{"compound": "SrPbCl2I2", "space_group": "P-1", "method": "rVV10", "minimum optical phonon frequency ω_min at the Γ point (imaginary modes negative) [cm⁻¹]": 26.23}
{"compound": "Be3ZnSe4", "space_group": "P-43m", "system": "at 10 GPa", "method": "PET-OMat-S (machine-learned potential)", "minimum optical phonon frequency ω_min at the Γ point (imaginary modes negative) [cm⁻¹]": 88.10}
{"compound": "Mg4CdS5", "space_group": "R3m", "method": "DFT-r2SCAN", "minimum optical phonon frequency ω_min at the Γ point (imaginary modes negative) [cm⁻¹]": 39.26, "directionally averaged lattice thermal conductivity κL at 300 K [W m-1 K-1]": 13.56, "lattice thermal conductivity κ⊥ (normal to c) at 300 K [W m-1 K-1]": 18.11, "average κL at 300 K (isotopically pure) [W m-1 K-1]": 14.22}
{"compound": "LaAu2Si2", "space_group": "I4/mmm", "method": "optPBE-vdW", "minimum optical phonon frequency ω_min at the Γ point (imaginary modes negative) [cm⁻¹]": 51.86}
{"compound": "CaLa2Se4", "space_group": "Fd-3m", "system": "on the lattice of SrLa2Se4", "method": "DFT-PBEsol", "minimum optical phonon frequency ω_min at the Γ point (imaginary modes negative) [cm⁻¹]": 34.51, "average high-frequency dielectric constant": 5.497, "directionally averaged long-wavelength refractive index": 2.345, "optical birefringence (extraordinary minus ordinary)": 0.000}
{"compound": "BaSr2O3", "space_group": "Immm", "method": "MACE-MPA-0 (machine-learned potential)", "minimum optical phonon frequency ω_min at the Γ point (imaginary modes negative) [cm⁻¹]": 78.26}
{"compound": "CrCoGe", "space_group": "P63/mmc", "method": "PET-OMat-S (machine-learned potential)", "minimum optical phonon frequency ω_min at the Γ point (imaginary modes negative) [cm⁻¹]": 116.5}
{"compound": "Ba2Sr2P2O", "space_group": "I4/mmm", "method": "DFT-PBEsol", "minimum optical phonon frequency ω_min at the Γ point (imaginary modes negative) [cm⁻¹]": 49.06}
{"compound": "K4GaI5", "space_group": "I4", "method": "MACE-MPA-0 (machine-learned potential)", "minimum optical phonon frequency ω_min at the Γ point (imaginary modes negative) [cm⁻¹]": 29.84}
{"compound": "Hf3TiC2Ge2", "space_group": "P3m1", "method": "PET-OMat-S (machine-learned potential)", "minimum optical phonon frequency ω_min at the Γ point (imaginary modes negative) [cm⁻¹]": 63.63}
{"compound": "tellurium(IV) oxide", "space_group": "C2", "observed": "TeO2 (P41212): refractive index 2.35; TeO2 (alpha, tetragonal paratellurite, P41212): electronic permittivity 5.38 (single crystal, along c, 300 K, FT-IR reflectance)", "method": "DFT-PBEsol", "remark": "doubtful: it relaxed to a cell whose proportions differ from the given one's by over 8%", "minimum optical phonon frequency ω_min at the Γ point (imaginary modes negative) [cm⁻¹]": 103.2, "average high-frequency dielectric constant": 5.375, "directionally averaged long-wavelength refractive index": 2.318}
{"compound": "DyRu2P2", "space_group": "I4/mmm", "method": "DFT-r2SCAN", "minimum optical phonon frequency ω_min at the Γ point (imaginary modes negative) [cm⁻¹]": 116.6}
{"compound": "TaNb5N6", "space_group": "P-62m", "method": "DFT-PBEsol", "minimum optical phonon frequency ω_min at the Γ point (imaginary modes negative) [cm⁻¹]": 163.5, "phonon contribution to the basal-plane electrical resistivity at 300 K [micro-ohm cm]": 20.96, "phonon-limited resistivity along the c axis at 300 K [micro-ohm cm]": 14.34, "λ": 0.187, "electron mean free path at 300 K [nm]": 13.64}
{"compound": "Nb11Os", "space_group": "Immm", "system": "at 6 GPa", "method": "DFT-r2SCAN", "minimum optical phonon frequency ω_min at the Γ point (imaginary modes negative) [cm⁻¹]": 117.8}
{"compound": "MgLaAg2Al", "space_group": "I-4m2", "system": "in the MgLaCu2Al lattice", "method": "PET-OMat-S (machine-learned potential)", "minimum optical phonon frequency ω_min at the Γ point (imaginary modes negative) [cm⁻¹]": 93.50}
{"compound": "Ta5Pd", "space_group": "Cmmm", "method": "HSE03", "minimum optical phonon frequency ω_min at the Γ point (imaginary modes negative) [cm⁻¹]": 91.48}
{"compound": "MgIrCuGa", "space_group": "F-43m", "method": "SG4", "minimum optical phonon frequency ω_min at the Γ point (imaginary modes negative) [cm⁻¹]": 116.7}
{"compound": "CaPd2AsP3", "space_group": "Imm2", "system": "under biaxial strain of +2.4% in the (001) plane, other dimensions fixed", "method": "BEEF-vdW", "minimum optical phonon frequency ω_min at the Γ point (imaginary modes negative) [cm⁻¹]": 18.29}
{"compound": "SnGe5P6", "space_group": "Cm", "system": "at 1.5 GPa", "method": "rVV10", "minimum optical phonon frequency ω_min at the Γ point (imaginary modes negative) [cm⁻¹]": 61.44}
{"compound": "AgGa2AsTe2", "space_group": "I-4m2", "method": "DFT-r2SCAN", "minimum optical phonon frequency ω_min at the Γ point (imaginary modes negative) [cm⁻¹]": 29.99}
{"compound": "Sr2AuAs", "space_group": "R-3m", "method": "PET-OMat-S (machine-learned potential)", "minimum optical phonon frequency ω_min at the Γ point (imaginary modes negative) [cm⁻¹]": 54.47}
{"compound": "Mg2ScNbO6", "space_group": "Fm-3m", "method": "DFT-PBEsol", "minimum optical phonon frequency ω_min at the Γ point (imaginary modes negative) [cm⁻¹]": -306.5, "optical birefringence (extraordinary minus ordinary)": 0.000}
{"compound": "Mg2SiGeBi4", "space_group": "I-4", "system": "in the Mg2SiGeSb4 lattice", "method": "SG4", "minimum optical phonon frequency ω_min at the Γ point (imaginary modes negative) [cm⁻¹]": -32.89}
{"compound": "MnRh2Ga", "space_group": "Fm-3m", "system": "-1.5% uniaxial strain parallel to [001]", "method": "DFT-HSE06", "minimum optical phonon frequency ω_min at the Γ point (imaginary modes negative) [cm⁻¹]": 190.4}
{"compound": "CSe2", "space_group": "Pa-3", "method": "DFT (LDA)", "minimum optical phonon frequency ω_min at the Γ point (imaginary modes negative) [cm⁻¹]": 26.16}
{"compound": "MgLaSn", "space_group": "P63/mmc", "method": "SevenNet-0 (machine-learned potential)", "minimum optical phonon frequency ω_min at the Γ point (imaginary modes negative) [cm⁻¹]": -68.40}
{"compound": "CsCuC2", "space_group": "P4/mmm", "system": "in the RbCuC2 lattice", "method": "DFT (LDA)", "minimum optical phonon frequency ω_min at the Γ point (imaginary modes negative) [cm⁻¹]": -32.11}
{"compound": "GaAl2AsBi2", "space_group": "P3m1", "method": "DFT-PBEsol", "minimum optical phonon frequency ω_min at the Γ point (imaginary modes negative) [cm⁻¹]": 22.24, "directionally averaged lattice thermal conductivity κL at 300 K [W m-1 K-1]": 5.270, "lattice thermal conductivity κ⊥ (normal to c) at 300 K [W m-1 K-1]": 6.247, "average κL at 300 K (isotopically pure) [W m-1 K-1]": 5.282}
{"compound": "NaLiSe", "space_group": "F-43m", "method": "DFT-PBEsol", "minimum optical phonon frequency ω_min at the Γ point (imaginary modes negative) [cm⁻¹]": 198.4, "average high-frequency dielectric constant": 4.131, "directionally averaged long-wavelength refractive index": 2.033, "optical birefringence (extraordinary minus ordinary)": 0.000}
{"compound": "KNa2POS3", "space_group": "Cm", "method": "DFT-HSE06", "minimum optical phonon frequency ω_min at the Γ point (imaginary modes negative) [cm⁻¹]": 78.06}
{"compound": "InGaAlP3", "space_group": "P3m1", "method": "DFT-PBEsol", "minimum optical phonon frequency ω_min at the Γ point (imaginary modes negative) [cm⁻¹]": 57.15}
{"compound": "MgScGa", "space_group": "P63/mmc", "method": "PET-OMat-S (machine-learned potential)", "minimum optical phonon frequency ω_min at the Γ point (imaginary modes negative) [cm⁻¹]": 83.98}